Calculated properties

Compound  System  lab value  Functional  Lattice thermal conductivity along the most conductive direction at 300 K from the Boltzmann transport equation with PBEsol [W m⁻¹ K⁻¹]  Orientation-averaged κ_ph at 300 K with all elements monoisotopic, from PBEsol Boltzmann transport [W m⁻¹ K⁻¹]  Four-phonon scattering fraction for heat-carrying phonons at 300 K (BTE, PBEsol) [%]  PBEsol BTE phonon MFP at 50% thermal conductivity accumulation at 300 K [nm]  Phonon thermal conductivity in the a direction at 300 K from the BTE with PBEsol force constants [W m⁻¹ K⁻¹]  PBEsol phonon thermal conductivity in the b direction at 300 K from Boltzmann transport theory [W m⁻¹ K⁻¹]
chalcopyrite zinc silicon arsenide  temperature: 300, grain: 20  thermal conductivity = 14 W/(m K) (300 K)  PBEsol  20.12  19.88  12.3  278.7  20.12  20.12